When K1 Na1 O2 Zn1 [C2/c] is calculated with r2SCAN meta-GGA, the elastic tensor component C$_{11}$ is 99.5 GPa, the elastic tensor component C$_{12}$ is 55.7 GPa, the elastic tensor component C$_{13}$ is 54.4 GPa, the elastic tensor component C$_{22}$ is 81.5 GPa, the elastic tensor component C$_{23}$ is 28.8 GPa and the elastic tensor component C$_{33}$ is 117 GPa. We ran r2SCAN meta-GGA on LuU2N2Se3 [I4/mmm] and found that its net magnetic moment μ is 0.0 μB per atom. When largely disordered AlZn/a-ZrO$_2$, with 7 O/nm² at the interface is calculated with r2SCAN meta-GGA (remark: a learned potential made the glass; this method failed its lab check), the effective work function is 3.642 eV. When Ga1 K1 Se2 [I-42d] is calculated with DFT (PBEsol), the lowest Γ-point phonon frequency excluding acoustic modes (imaginary reported as negative) is 44.90 cm-1, the ⟨ε$_∞$⟩ is 5.561 and the orientationally averaged refractive index in the long-wavelength limit is 2.358. We ran PET-OMAD-S (machine-learned potential) on PdTe [F-43m] and found that its elastic Debye temperature θ$_D$ is 97.11 K. Experimentally, PdTe (NiAs-type hexagonal, P63/mmc) has a Debye temperature of 213 K (single crystal, calorimetric, low-temperature specific heat). We ran r²SCAN+U on MnFe2O5 [C2/c] and found that its volume per atom is 10 Å³ per atom. When a nearest-neighbor Ga$_{\mathrm{i}}$–S$_{\mathrm{O}}$ pair in monoclinic Ga$_2$O$_3$ is calculated with HSE06 hybrid DFT, the metastable trap level E$_t$ − E$_v$ (+2/+1) is 3.36 eV and the metastable trap depth E$_c$ − E$_t$ (+2/+1) is 0.82 eV. When Sr2BiSnO6 [P21/c] is calculated with r2SCAN meta-GGA, the real part of the dielectric constant at a wavelength of 633 nm is 5.2 and the imaginary part of the dielectric constant at a wavelength of 633 nm is 0.28. We ran r²SCAN+U on Mg2 Ni2 O6 Rh1 [C2/m] and found that its electric field gradient V$_{zz}$ at Mg is -0.19 ×10²¹ V/m², its asymmetry parameter of the electric field gradient at Mg is 0.24, its Mg quadrupolar coupling constant C$_Q$ (absolute value) is 0.915 MHz, its highest-frequency Mg NQR line is 0.271 MHz, its electric field gradient V$_{zz}$ at Ni is 4.98 ×10²¹ V/m² and its asymmetry parameter of the electric field gradient at Ni is 0.01. When YTe3 [Cmcm] is calculated with r²SCAN+rVV10, the ε″ (interband, 3 eV) is 7.7 and the ε″ (interband, 5 eV) is 9.8. We ran r2SCAN meta-GGA on Co1 Pd2 Sn6 [P2$_1$/c] and found that its ⟨q$_{Bader}$⟩(Co) is -0.39 e, its ⟨q$_{Bader}$⟩(Pd) is -0.69 e and its ⟨q$_{Bader}$⟩(Sn) is 0.30 e. When electron transport in Ga2 Ge2 O7 [C2/m] is calculated with HSE06+SOC, the Seebeck coefficient at room temperature and a carrier concentration of 1e+18 cm⁻³ is -336 μV K⁻¹, the Seebeck coefficient at room temperature and a carrier concentration of 1e+19 cm⁻³ is -154 μV K⁻¹ and the Seebeck coefficient at room temperature and a carrier concentration of 1e+20 cm⁻³ is -42 μV K⁻¹. We ran r2SCAN meta-GGA on Am1 O4 Sr1 [Pbcm] and found that its volume per atom is 15 Å³ per atom. We ran r²SCAN+rVV10 on C$_{24}$H$_{28}$N$_4$O$_{14}$ [P1] and found that its n(N 2p) per atom summed over filled states is 3.6 and its occupied N 2p band centre relative to the VBM is -6.30 eV. When Cl8 Rb1 Tl1 Zn2 [P-1] is calculated with r²SCAN+rVV10, the ΔE$_{hull}$ is 47 meV per atom, the energy of cohesion is 2.81 eV/atom, the ρ is 3.61 g/cm3 and the formation energy E$_f$ calculated with spin–orbit coupling (SOC) is -1.380 eV/atom. We ran r2SCAN meta-GGA on Ca1 O6 Sn1 Te1 [P-31c] and found that its ΔE$_{hull}$ is 0.0 meV per atom, its energy of cohesion is 4.69 eV/atom, its ρ is 5.25 g/cm3 and its formation energy E$_f$ calculated with spin–orbit coupling (SOC) is -1.940 eV/atom. When ilmenite-type MnSnO$_3$ [R-3] (temp. 300 K) is calculated with r²SCAN+U, the a-axis lattice thermal conductivity is 9.3 W/(m K), the b-direction phonon thermal conductivity k$_{ph}$ is 9.3 W/(m K) and the lattice part of the thermal conductivity along c is 6.9 W/(m K). When K2 Pb1 Sn1 Te4 [I-42m] is calculated with r²SCAN+rVV10 shifted to the HSE06 gap, the refractive index n (λ → ∞) is 2.96, the electronic dielectric constant is 8.75, the refractive index at 589 nm is 3.61, the birefringence in the long-wavelength limit is 0.496, the birefringence at 589 nm is 0.533 and the optical absorption edge at 1 μm⁻¹ (direct transitions only) is 1.89 eV. We ran HSE06+BSE on Li2PtH6 [Fm-3m] (-1% uniaxial strain along [110]) and found that its index of refraction at 589 nm (excitons included) is 2.265. We ran r²SCAN+rVV10 with HSE06 band edges on F-43m SiC(111)A on Fm-3m Be2C(111), fit 2 and found that its valence-band edge of the film above that of the substrate is -0.367 eV and its conduction-band edge of the film above that of the substrate is -0.0519 eV. When Cl12 Fe1 Y7 [R-3] is calculated with r²SCAN+rVV10, the energy separation to the next valence band of the same spin is 0.07 eV. We ran r2SCAN meta-GGA on LaSbO4 [C2/c] and found that its K/G is 2.09, its v$_l$ is 5.87 km/s, its shear wave velocity is 3.17 km/s, its average sound speed v$_{avg}$ is 3.54 km/s, its T$_{Debye}$ is 438 K and its κ$_L$,min is 1.2 W/(m K). When Ca1 Co2 P1 Si1 [I4mm] is calculated with r2SCAN meta-GGA, the modulus of elasticity in shear is 88.9 GPa, the elastic modulus is 211 GPa, the Poisson's coefficient ν is 0.18, the ρ is 5.04 g/cm3, the hydrostatic bulk modulus is 110 GPa and the elastic anisotropy index Aᵁ is 0.34. We ran r2SCAN meta-GGA on H8 K3 Tc1 [I-42m] and found that its ΔE(VB1–VB2) is 2.33 eV.